Computed values

compound & symmetry & system & method & remark & result & experiment \\
\hline
Y-Pt-Al compound Y2PtAl8 & P4/mmm & - & DFT (r2SCAN) & - & states at Fermi level with spin-orbit coupling 0.27 per eV per atom; cohesive energy with spin-orbit coupling 4.41 eV/atom & - \\
Re4Al7Ge (rhenium aluminum germanide) & P3212 & - & DFT (r2SCAN) & the magnetic order is undecided & largest atomic moment 0.12 μB; magnetisation 0.04 T; size of the spin polarisation at Fermi level 3 %; lead of parallel spins over the best other order 1 meV per magnetic atom & - \\
Mn-Au-In compound MnAu6In & C2/m & - & DFT (r2SCAN) & - & elastic constant (C11) 167 GPa; elastic constant (C12) 124 GPa; elastic constant (C13) 111 GPa; elastic constant (C22) 151 GPa; elastic constant (C23) 120 GPa; elastic constant (C33) 146 GPa & - \\
ZrSHCl & R3m & +1.2% uniaxial deformation along [1-100] & DD-r2SCANH & - & calculated band gap 3.30 eV & - \\
ordered Mg0.5Cd0.5BeS2 & P3m1 & - & hybrid DFT (HSE06) & - & density 3.111 g/cm³; mean distance to the nearest neighbour 2.227 Å; lattice constant a 3.717 Å; lattice constant c 12.62 Å; mean distance from the S site to its 4 nearest neighbours 2.317 Å & - \\
CdZn3Te4 & P-43m & - & r2SCAN+rVV10 & - & shear modulus 21.0 GPa; Young's modulus 55.3 GPa; Poisson ratio 0.31; density 5.73 g/cm³; hydrostatic bulk modulus 49.4 GPa; universal anisotropy index 0.70 & - \\
Mg-Ag-Sn compound Mg14AgSn & P4/mmm & - & DFT (r2SCAN) & - & interband ε2 (0.5 eV) 184; interband ε2 (0.75 eV) 96; interband ε2 (1 eV) 58; interband ε2 (1.25 eV) 34; interband ε2 (1.5 eV) 24; interband ε2 (2 eV) 12 & - \\
ScPdSb & P63mc & - & DFT (r2SCAN) & - & interband ε2 (0.5 eV) 6.9; interband ε2 (0.75 eV) 18; interband ε2 (1 eV) 17; interband ε2 (1.25 eV) 13; interband ε2 (1.5 eV) 14; interband ε2 (2 eV) 16 & - \\
K2PbP4O12 & I-4 & holes & r2SCAN + SOC & - & Seebeck coefficient at 900 K (doping 1e+18 per cm³) 716 μV/K; Seebeck coefficient at 900 K (doping 1e+19 per cm³) 518 μV/K; Seebeck coefficient at 900 K (doping 1e+20 per cm³) 322 μV/K; Seebeck coefficient at 900 K (doping 1e+21 per cm³) 135 μV/K & - \\
Sr2Mg2Pd2SnGe3 & C2 & - & HISS & - & calculated band gap 0.00 eV & - \\
AcCoO3 & Ibam & - & r2SCAN+U & - & density 8.94 g/cm³ & - \\
ZrNb2O5 (zirconium niobium oxide) & P-1 & - & DFT (r2SCAN) & - & density 5.82 g/cm³; energy above competing phases 48 meV/atom; cohesive energy 7.07 eV/atom & - \\
cubic Y2O3 & Ia-3 & interstitial Pt & DD-RSH-CAM & further charges may be stable & transition level above valence band (+4/+2) 2.41 eV; transition level below conduction band (+4/+2) 4.65 eV; transition level above valence band (+2/0) 3.37 eV; transition level below conduction band (+2/0) 3.69 eV; transition level above valence band (-2/-3) 6.76 eV & - \\
Fe-Pd-Cu compound FePd2Cu & - & (100) film, t_film ≈ 8 Å, surface ∥ parent {110}_tet, Zn replacing the outermost Cu & DFT (LDA) & - & net magnetic moment 0.91 μB/atom & - \\
Ba2BiIr3O12 (barium bismuth iridium oxide) & C2/m & - & hybrid DFT (HSE06) & - & calculated band gap 0.00 eV & - \\
Cu2ZnGeSe2S2 & Fmm2 & - & hybrid DFT (HSE06) & - & calculated band gap 1.14 eV & Cu2ZnGeSe2S2 (alloy, I-4): band gap = 1.69 eV (film, external quantum efficiency edge) \\